DFT results

When Al$_{2}$Ba$_{2}$CaP$_{4}$ (space group C2/m) is calculated with r2SCAN+rVV10, the average volume per atom is 24.8 Å^3/atom.
When La$_{2}$Mg$_{16}$Pd (space group R3m) is calculated with r²SCAN, the ρλ product along the least favorable axis is 33.1 ×10⁻¹⁶ Ω m².
We ran PBEsol+DMFT on CoCuP$_{2}$Y (space group I-4m2) and found that its highest long-lived on-site d-electron moment in the paramagnetic (PM) phase is 0.132 Bohr magnetons, its largest instantaneous d-shell magnetic moment is 1.335 Bohr magnetons and its quasi-particle mass in units of the bare band mass is 1.199.
We ran r²SCAN on CCoRu$_{2}$Sc (space group P4/mmm) and found that its real part of the dielectric constant at a wavelength of 633 nm is 12 and its optical dielectric constant (imaginary part, 633 nm) is 23.
When a film of CoPt on a-HfSiO$_{4}$ is calculated with r2SCAN with HSE06 band edges (remark: a learned potential made the glass; doubtful), the hole barrier height is 3.883 eV.
We ran HSE06 on Cu$_{2}$FeO$_{4}$ (space group Imma) and found that its magnitude of the largest Fe magnetic moment within atomic spheres is 4.02 Bohr magnetons, its magnitude of the largest Cu magnetic moment within atomic spheres is 1.05 Bohr magnetons and its magnitude of the largest O magnetic moment within atomic spheres is 0.43 Bohr magnetons.
In the lab, V2C (Pbcn) shows a volume of 10.99 Å³/atom (diffraction). We ran r²SCAN on V2C (space group I4/mcm) and found that its average volume per atom is 9.8 Å^3/atom.
We ran PBEsol+DMFT at 600 K with a fixed double counting, paramagnetic on MnSn$_{4}$Ti (space group P6$_{2}$22) and found that its E$_{g}$ (DMFT, paramagnetic) is 0.0 eV, its maximum DMFT instantaneous local moment √⟨m_z²⟩ is 3.26 Bohr magnetons and its largest screened local moment along one axis from paramagnetic DMFT is 2.97 Bohr magnetons.
When a Ga$_{0.3125}$In$_{0.6875}$Sb/InSb heterostructure (substrate: InP$_{0.125}$Sb$_{0.875}$(001)) is calculated with HSE06 + SOC (remark: a layer has next to no gap), the CBM of InSb relative to Ga0.3125In0.6875Sb is 0.094 eV, the VBM of Ga0.3125In0.6875Sb relative to InSb is -0.010 eV, the computed band gap of Ga0.3125In0.6875Sb is 0.015 eV and the computed band gap of InSb is 0.100 eV.
Measurements on AlAsO4 (P3121) find a formation enthalpy of -1431.1 kJ/mol (298.15 K). When aluminum arsenate (space group Cmcm) is calculated with r²SCAN, the formation energy from the elements is -2.14 eV atom⁻¹.
We ran r²SCAN on Ir$_{2}$ScTa (space group P4/mmm) and found that its B$_{0}$ is 207 GPa.
We ran r2SCAN+rVV10 on Ca$_{2}$GaPSb (space group P2$_{1}$/m) and found that its formation energy from the elements is -0.92 eV atom⁻¹.
When O$_{9}$Te$_{4}$ (space group R-3) is calculated with HSE06, the computed E$_{g}$ (direct) is 3.76 eV.
We ran r2SCAN+rVV10 on As$_{2}$I$_{9}$Sb (space group P1) and found that its formation energy from the elements is -0.25 eV atom⁻¹.
We ran r2SCAN + SOC on holes in ZnSnO3 (space group R-3c) and found that its maximum power factor divided by relaxation time at room temperature is 20 ×10¹⁰ W/(m K² s), its maximum power factor divided by relaxation time at 600 K is 42 ×10¹⁰ W/(m K² s) and its maximum power factor divided by relaxation time at 900 K is 53 ×10¹⁰ W/(m K² s).
We ran r2SCAN+U on LaO$_{4}$SrV (space group Cc) and found that its NN V–O separation is 1.93 Å, its NN La–O separation is 2.37 Å and its NN Sr–O separation is 2.42 Å.
We ran r²SCAN on the (110) surface of TiZn2Ge (space group P4/mmm) and found that its work function is 3.99 eV.
We ran r2SCAN with HSE06 band edges on a S interstitial in scandium(III) sulfide (space group P-1) (growth conditions most conducive to defect formation) (remark: further charges may be stable) and found that its formation energy for E$_{F}$ in the middle of the band gap is 1.35 eV.
When Mo$_{6}$SnTe$_{6}$ (space group C2/m) is calculated with r2SCAN+rVV10, the Bader partial charge averaged over Sn sites is 0.73 e, the Bader partial charge averaged over Mo sites is 0.46 e and the Bader partial charge averaged over Te sites is -0.58 e.
When C$_{11}$H$_{20}$N$_{2}$O$_{3}$ (space group P1) (external pressure of 4 GPa) is calculated with optB88-vdW (remark: doubtful), the harmonic mean of the directional hole effective masses is 3.574 m_0.
When AuNSr$_{2}$ (space group R-3m) is calculated with HSE06, the electron effective mass is 0.19 m_0.
We ran r²SCAN on Au$_{2}$Mg$_{3}$Zn$_{9}$ (space group Immm) and found that its unscreened plasma frequency is 6.18 eV, its rms Fermi velocity ⟨v_F²⟩^(1/2) is 9.62 ×10⁵ m/s, its resistivity–mean free path product (ρλ) is 13.3 ×10⁻¹⁶ Ω m², its smallest principal plasma frequency is 5.83 eV, its maximum plasma frequency is 6.79 eV and its ρλ along the most favorable axis is 11.3 ×10⁻¹⁶ Ω m².
When Cs2SnGe3O9 (space group P63/m) is calculated with r²SCAN, the energy above the convex hull is 0.0 meV atom⁻¹, the cohesion energy is 4.72 eV atom⁻¹, the theoretical density is 5.09 g/cm3 and the formation energy with SOC is -1.934 eV atom⁻¹.
When AgAu$_{3}$Ca$_{2}$Ge$_{4}$ (space group P-4m2) is calculated with r²SCAN, the average volume per atom is 20.6 Å^3/atom.